AgIn5Se4S4 (P-42m)
functional: r²SCAN+rVV10
calculated E_gap: 0.64 eV

Co3Mn2Si (Cmmm, orthorhombic)
functional: BEEF-vdW
calculated E_gap: 0.00 eV

ZnYCsSe3 (Cmcm, orthorhombic), r2SCAN+rVV10 optimized structure
functional: HSE06 with spin-orbit coupling
calculated E_gap: 2.95 eV
observed: band gap 2.41 eV ((010) face, optical)

TlBO3 (Pnma)
functional: HSE06
calculated E_gap: 1.33 eV

ZnCd2NaF8 (Cmmm, orthorhombic)
functional: HSE06
calculated E_gap: 0.93 eV

ordered LaP0.5As0.5 (R-3m, rhombohedral), (11-20) slab, 4.3 Å thin film
functional: HSEsol
calculated E_gap: 1.51 eV

CuCa26F54 (Immm, orthorhombic)
functional: r²SCAN
calculated E_gap: 1.60 eV

Bi24B2O39 (P1, triclinic)
functional: r²SCAN
calculated E_gap: 2.74 eV